Computed values

When intermetallic Y2LiSn (space group P4/mmm) is calculated with HSE06 hybrid DFT, the lowest zone-centre optic mode frequency (negative when imaginary) is 88.95 cm-1.

When calcium iron rhodium carbide (CaFeRhC2) (space group I-4m2) is calculated with r2SCAN meta-GGA, the small-sphere absorption in water over the 400–700 nm range is 17 μm²/μm³ and the small-sphere absorption in water over the 700–1350 nm range is 6.6 μm²/μm³.

When chromium oxide (CrO2) (space group Pbcn) is calculated with r2SCAN+U, the E_f is -2.06 eV per atom. In the lab, CrO2 (P42/mnm) shows a formation enthalpy of -2.066 eV/atom (298 K).

When Rb4Sr2ZrNbO7N (space group Pc) is calculated with r2SCAN+U ΔSCF, scaled to measurement, the estimated E_abs (Ce³⁺, lowest 4f→5d) is 2.18 eV.

We ran rev-vdW-DF2 on Hf2WS2Se4 (space group P3m1) (-2.4% uniaxial strain parallel to [1-100]) and found that its mean transverse strain ε_trans is 0.626 %.

When hematophanite-type Pb4Fe3O8Br is calculated with HSE06 hybrid DFT, the maximum magnitude of the atomic-sphere moment μ(Fe) is 3.94 Bohr magnetons and the maximum magnitude of the atomic-sphere moment μ(O) is 0.13 Bohr magnetons. When Pb4Fe3O8Br (P4/mmm) is measured, the ordered moment is 4.01 μB (for Fe, 10 K, neutron powder diffraction).

We ran HSE06 + SOC on strontium tungsten nitride (SrWN3) (space group P1) and found that its σ/τ (undoped, best-conducting axis, 900 K) is 0.00021 ×10¹⁸ per Ω m s, its second-highest principal conductivity over scattering time at 900 K without doping is 7.9e-05 ×10¹⁸ per Ω m s and its undoped electrical conductivity normalised by relaxation time τ (third principal axis, 900 K) is 6e-06 ×10¹⁸ per Ω m s.

We ran r2SCAN with HSE06's shift on amorphous Ta66Y21Al13 oxide (remark: a learned potential made the glass) and found that its calculated band gap energy by the Tauc method is 4.821 eV and its real part of the refractive index at 633 nm is 2.039.

We ran r2SCAN meta-GGA on Rh 3d core-level photoemission in B20 RhSn (reference: rhodium, in space group 225) and found that its BE relative to E_F is 306.71 eV, its core-level binding energy shift is -0.49 eV, its core-level binding energy shift due to initial-state effects is -0.82 eV and its final-state contribution to the core-level shift is 0.33 eV.

We ran r2SCAN+rVV10 with HSE06 band edges on zinc replacing magnesium in B3 MgSe and found that its zero-phonon energy for electron capture at a centre of charge +1 is 3.48 eV, its reorganisation energy λ for electron capture by a centre of charge +1 is 0.50 eV, its average phonon energy ⟨ħω⟩ for electron trapping at a defect of charge +1 is 29 meV, its lower-bound estimate of the Huang–Rhys parameter S for electron trapping in charge state +1 is 17.3, its classical nonradiative multiphonon (NMP) barrier for electron capture in charge state +1 is 4.38 eV and its peak emission energy E_em for electron capture at charge +1 (if radiative) is 2.97 eV.

We ran r2SCAN meta-GGA on Ho2NiAs2 (space group P63/mmc) and found that its E_f is -1.42 eV per atom.

When CuTi(PO4)2 (space group P1) is calculated with HSE06 hybrid DFT, the calculated direct band gap is 2.02 eV.